Simulation summary

ordered CaMg₀.₂₅Zn₀.₇₅ in R3̄m, No. 166 | r2SCAN | magnesium electric field gradient (Vzz) -0.29 ×10²¹ V/m² | quadrupole asymmetry parameter for magnesium 0.00 | size of the Mg NMR quadrupolar coupling CQ 1.39 MHz | highest NQR transition frequency for Mg 0.417 MHz
Zn(NH₃)CO₃ in Pna2₁, No. 33 | r2SCAN+rVV10 | max. phonon frequency 3499 cm^-1 | frequency of the uppermost LO branch as q → 0 3499 cm^-1 | phonon band center 945 cm^-1 | TD derived from the average phonon frequency 1813 K | largest frequency gap in the phonon band structure 1690 cm^-1 | ZPVE 175.7 meV per atom
film of B3 AlSb(110) on chalcopyrite AgAlTe₂(110) | r2SCAN+rVV10 | work of separation (WoS) 1.13 J/m^2 | shortest distance across the interface 2.64 Å | interface dipole 0.0580 eV
Al₅Zn₁₂Sr₂ in R3̄m, No. 166 | r2SCAN | partial DOS of Sr 4d states at EF per eV and Sr atom 0.31 | partial DOS of Zn 3d states at EF per eV and Zn atom 0.008 | partial DOS of Al 3p states at EF per eV and Al atom 0.19
Sr2SnS4 in Ama2, (110) surface | r2SCAN+rVV10 | E_surf 0.48 J/m^2
Mg2Cu2Si in C2/c | r2SCAN | ρ × λ (worst axis) 18.9 ×10⁻¹⁶ Ω m²
V₂Ba₃Se₈ in R3̄m, No. 166, mobile electrons | HSE06+SOC | S at carrier concentration 1e+18 cm⁻³ and T = 600 K -742 uV/K | S at carrier concentration 1e+19 cm⁻³ and T = 600 K -543 uV/K | S at carrier concentration 1e+20 cm⁻³ and T = 600 K -345 uV/K | S at carrier concentration 1e+21 cm⁻³ and T = 600 K -144 uV/K
VTc2Ge in Fm-3m | r2SCAN | shear modulus 112 GPa | tensile modulus 295 GPa
BiCaS₂Br in C2/m, No. 12, (010)-plane biaxial strain: +2% | r2SCAN | static relative permittivity 18.3
wurtzite AlN in P63mc, +2.25% shear strain between [0001] and [1-100] | PET-OMat-S+D3(BJ) (machine-learned potential) | E_strain 1.839 meV per atom | stress in shear 2.550 GPa
BN (boron nitride) in F4̄3m, No. 216, S–vacancy complex (S_{N}–Vac_{B}) | HSE06 | binding energy (Fermi energy at the valence band edge, positive = bound) 2.18 eV | binding energy (Fermi energy at mid-gap, positive = bound) 4.22 eV
ThCr2Si2-type Cu₂BaS₂ | r2SCAN | formation enthalpy -1.11 eV per atom
AlRuBi₂O₆ in R3̄, No. 148, (0001)-plane biaxial strain: +0.5% | MACE-MPA-0 (machine-learned potential) | cell volume per atom 12.1 Å3/atom
beta-mercury sulfide, (210) slab | r2SCAN+rVV10 | E_surf 0.41 J/m^2
rhombohedral bismuth ferrite in R3c, No. 161 | r2SCAN | cell volume per atom 12.4 Å3/atom; vs experiment: volume = 12.48 Å³/atom (diffraction)
Ni₃Ru₄Cu in P2/m, No. 10 | vdW-DF3-opt2 | cell volume per atom 12.4 Å3/atom
Mo₅Hg₂O₁₆ in P2/c, No. 13 | r2SCAN shifted to the HSE06 gap | threshold energy for direct absorption of 1 per micrometer 3.35 eV | theoretical excess of the optical onset over the energy gap 0.12 eV | threshold energy for direct absorption of 10 per micrometer 3.42 eV | α_dir(589 nm) 0.00 per μm | ideal solar cell efficiency η (thickness L = 0.5 μm, direct absorption) 1.9 %
Nb8Pd in Fmmm | r2SCAN | elastic stiffness C11 244 GPa | elastic stiffness C12 131 GPa | elastic stiffness C13 168 GPa | elastic stiffness C22 263 GPa | elastic stiffness C23 148 GPa | elastic stiffness C33 248 GPa
SnCa₂BaBr₈ in P2/m, No. 10 | r2SCAN+SOC | spin splitting of the valence band 0.00 meV | valence-band spin-splitting constant 0.00 eV Å | SOC-induced conduction-band spin splitting 0.00 meV | CB spin-splitting coefficient α 0.00 eV Å
Co2NbIn in Fm-3m | r2SCAN | In 5p electron count per atom (filled states) 2.6 | EF-referenced center of mass of the occupied In 5p partial DOS -3.33 eV
ordered AgBr₀.₅I₀.₅, 2D sheet | rev-vdW-DF2 (remark: doubtful) | CBM depth below vacuum 4.64 eV
MgYCa₂O in P4/mmm, No. 123 | r2SCAN | Y 4d electron count per atom (filled states) 2.2 | EF-referenced center of mass of the occupied Y 4d partial DOS -1.69 eV | O 2p electron count per atom (filled states) 5.2 | EF-referenced center of mass of the occupied O 2p partial DOS -5.45 eV
amorphous As25Sn7Se68 | r2SCAN (remark: a learned potential made the glass) | static relative permittivity εr 11.300
InB₂As₂Sb in Imm2, No. 44 | PET-OMAD-S (machine-learned potential) | B0 89 GPa
Fr₃OAt in P6₃/mmc, No. 194 | r2SCAN+rVV10 | O 2p electron count per atom (filled states) 5.4 | centroid of the occupied O 2p PDOS (E_VBM = 0) -0.15 eV | At 6p electron count per atom (filled states) 5.7 | centroid of the occupied At 6p PDOS (E_VBM = 0) -2.49 eV
ordered Hf₀.₇₅Ti₀.₂₅Al₂ in R3m, No. 160 | r2SCAN | ε1 at 633 nm 5.6 | imaginary part of the dielectric constant at a wavelength of 633 nm 32
Au₃Ag₃Mg₂ in Immm, No. 71 | r2SCAN | ε2 at 0.5 eV excluding the intraband (Drude) term 77 | ε2 at 0.75 eV excluding the intraband (Drude) term 67 | ε2 at 1 eV excluding the intraband (Drude) term 47 | ε2 at 1.25 eV excluding the intraband (Drude) term 24 | ε2 at 1.5 eV excluding the intraband (Drude) term 15 | ε2 at 2 eV excluding the intraband (Drude) term 6.1
TiSrH₅ in Pnma, No. 62 | r2SCAN | cell volume per atom 10.7 Å3/atom
MnFeIrSi in F-43m | r2SCAN | reflectivity at 450 nm 52 % | reflectivity at 550 nm 48 % | reflectivity at 633 nm 45 % | reflectivity at 650 nm 46 %
SrCu4Zn9 in I4/mcm | r2SCAN | Cu 3d electron count per atom (filled states) 9.8 | EF-referenced center of mass of the occupied Cu 3d partial DOS -3.19 eV | Zn 3d electron count per atom (filled states) 10 | EF-referenced center of mass of the occupied Zn 3d partial DOS -7.51 eV
NiCoMnSe₃, 2D sheet | PBEsol (remark: doubtful) | density of states within about 0.4 eV of the Fermi energy 0.674 states/eV per atom | spin polarization near the Fermi level 14.19 % | largest on-site spin moment 2.373 μB
PdBa₄O₆ in R3̄c, No. 167 | r2SCAN+SOC | spin splitting of the valence band 0.00 meV | valence-band spin-splitting constant 0.00 eV Å | SOC-induced conduction-band spin splitting 0.00 meV | CB spin-splitting coefficient α 0.00 eV Å